First-principles data

crystal; symmetry; method; result; experiment
Cs2B6H6; Fm-3m, cubic; r2SCAN meta-GGA; "vibrational entropy (50 K) 46 J/(mol K); vibrational entropy (100 K) 98 J/(mol K); vibrational entropy (200 K) 168 J/(mol K); vibrational entropy (298 K) 225 J/(mol K); vibrational entropy (600 K) 371 J/(mol K); vibrational entropy (1000 K) 511 J/(mol K)"; -
pilsenite (Bi4Te3); R-3m; DFT (PBEsol); "lowest optical phonon at the zone centre (negative if imaginary) 28.94 cm⁻¹; mean linear thermal expansion coefficient at 300 K 13.23 10⁻⁶/K; mean Grüneisen parameter at 300 K 1.319; heat capacity at constant pressure at 300 K 175.00 J/(mol K); entropy at 298.15 K 364.35 J/(mol K)"; standard entropy 385.2 J/(mol K) (powder, 298 K, EMF of concentration cells)
Cu3SbSe3; Pnma, orthorhombic; r2SCAN meta-GGA; "vibrational entropy (50 K) 52.5 J/(mol K); vibrational entropy (100 K) 126.0 J/(mol K); vibrational entropy (200 K) 229.6 J/(mol K); vibrational entropy (298 K) 295.4 J/(mol K); vibrational entropy (600 K) 415.1 J/(mol K); vibrational entropy (1000 K) 504.0 J/(mol K)"; standard entropy 311 J/(mol K) (298 K, EMF)
Mo4Cr2Ge3C3; C2/c; r2SCAN meta-GGA; "energy above hull 75 meV/atom; cohesive energy 5.38 eV/atom; states at Fermi level 0.55 per eV per atom; unenhanced Sommerfeld coefficient 15.6 mJ/(mol K²); density 8.03 g/cm³"; -